{"formula": "KCu2Au3", "sg": "P6/mmm, hexagonal", "xc": "DFT (r2SCAN)", "density [g/cm³]": 11.00, "energy above competing phases [meV/atom]": 45, "cohesive energy [eV/atom]": 3.30, "states at Fermi level [per eV per atom]": 0.26}
{"formula": "BaCu4S3", "sg": "Cmcm", "experimental value": "volume 18.24 Å³/atom (diffraction)", "xc": "DFT (r2SCAN)", "volume [Å³ per atom]": 17.9}